AgPdY2 [Fm-3m, cubic] / PBEsol+DMFT / Sommerfeld coefficient 7.684 mJ/(mol K²)
Si3Sr2Zn6 [P-62m, hexagonal] / r2SCAN / energy above the convex hull 18 meV per atom / cohesive energy Ec 2.73 eV per atom / electronic density of states at the Fermi level N(EF) 0.19 per eV per atom / unenhanced Sommerfeld coefficient γ 5.0 mJ/(mol K²) / theoretical density 5.13 g/cm^3
Si2Ti2V [P4/mbm, tetragonal] / PBEsol+DMFT / Sommerfeld coefficient 7.580 mJ/(mol K²)
IrTi3Zr2 [R-3m, rhombohedral] / PBEsol+DMFT / Sommerfeld coefficient 14.832 mJ/(mol K²)
PdSe2O5 [C2/c] / r2SCAN+rVV10 / vibrational entropy at 50 K 17.6 J/(mol K) / vibrational entropy at 100 K 51.2 J/(mol K) / vibrational entropy at 200 K 116.0 J/(mol K) / vibrational entropy at 298 K 170.4 J/(mol K) / vibrational entropy at 600 K 288.8 J/(mol K) / vibrational entropy at 1000 K 385.6 J/(mol K)
ordered Ba0.25Sr0.75Te [Pm-3m, cubic] / r2SCAN+rVV10 / heat capacity at constant volume (50 K) 28.8 J/(mol K) / heat capacity at constant volume (100 K) 42.8 J/(mol K) / heat capacity at constant volume (200 K) 48.0 J/(mol K) / heat capacity at constant volume (298 K) 49.0 J/(mol K) / heat capacity at constant volume (600 K) 49.6 J/(mol K) / heat capacity at constant volume (1000 K) 49.8 J/(mol K)
GePtSn [F-43m, cubic] / r2SCAN / minimum optical phonon frequency ω_min at the Γ point (imaginary modes negative) 135.3 cm^-1 / isotropically averaged linear thermal expansion coefficient (TEC) at 300 K 11.83 ppm/°C / Grüneisen parameter at 300 K 2.096 / heat capacity at constant pressure (300 K) 74.85 J/(mol K) / 298.15 K entropy 124.98 J/(mol K)
Pd3Sc3Zn2 [P6_3/mcm, hexagonal] / r2SCAN / energy above the convex hull 77 meV per atom / cohesive energy Ec 4.12 eV per atom / electronic density of states at the Fermi level N(EF) 0.83 per eV per atom / unenhanced Sommerfeld coefficient γ 15.68 mJ/(mol K²) / theoretical density 6.93 g/cm^3
Al2CoCuIr2V2 [P-4m2, tetragonal] / r2SCAN / energy above the convex hull 55 meV per atom / cohesive energy Ec 5.51 eV per atom / electronic density of states at the Fermi level N(EF) 0.28 per eV per atom / unenhanced Sommerfeld coefficient γ 5.20 mJ/(mol K²) / theoretical density 10.49 g/cm^3 / E_form (SOC) -0.580 eV per atom
C3Ga3Hf4Mo2 [C2/c, monoclinic] / r2SCAN / energy above the convex hull 50 meV per atom / cohesive energy Ec 6.34 eV per atom / electronic density of states at the Fermi level N(EF) 0.27 per eV per atom / unenhanced Sommerfeld coefficient γ 7.8 mJ/(mol K²) / theoretical density 10.71 g/cm^3 / E_form (SOC) -0.674 eV per atom
Al3CoCu2Hf2Zr [Amm2, orthorhombic], (110)-oriented surface, film thickness 5.6 Å / PBEsol+DMFT / Sommerfeld coefficient 19.584 mJ/(mol K²)
CuNiZn2 [Cmmm, orthorhombic] / r2SCAN / energy above the convex hull 12 meV per atom / cohesive energy Ec 3.04 eV per atom / electronic density of states at the Fermi level N(EF) 0.42 per eV per atom / unenhanced Sommerfeld coefficient γ 3.92 mJ/(mol K²) / theoretical density 8.76 g/cm^3
Ag2NiPd9 [P4/mmm, tetragonal], -3% equibiaxial strain in (001) / PBEsol+DMFT / Sommerfeld coefficient 36.86 mJ/(mol K²)
infinite-layer SrCuO2 [P4/mmm], at 2 GPa / PBEsol+DMFT / Sommerfeld coefficient 2.860 mJ/(mol K²)
AsNb [Cmcm, orthorhombic] / r2SCAN / energy above the convex hull 86 meV per atom / cohesive energy Ec 5.36 eV per atom / electronic density of states at the Fermi level N(EF) 0.41 per eV per atom / unenhanced Sommerfeld coefficient γ 1.96 mJ/(mol K²) / theoretical density 8.10 g/cm^3; vs measured: AsNb (I41md): Sommerfeld coefficient 0.09 mJ/(mol K²) (below 7 K, by thermal relaxation calorimetry, on three single crystals together); AsNb (tetragonal, I41md): density 7.93 g/cm³
SrNiIrGe2 [I-4m2] / r2SCAN / energy above the convex hull 34 meV per atom / cohesive energy Ec 4.85 eV per atom / electronic density of states at the Fermi level N(EF) 0.42 per eV per atom / unenhanced Sommerfeld coefficient γ 4.95 mJ/(mol K²) / theoretical density 8.66 g/cm^3 / E_form (SOC) -0.582 eV per atom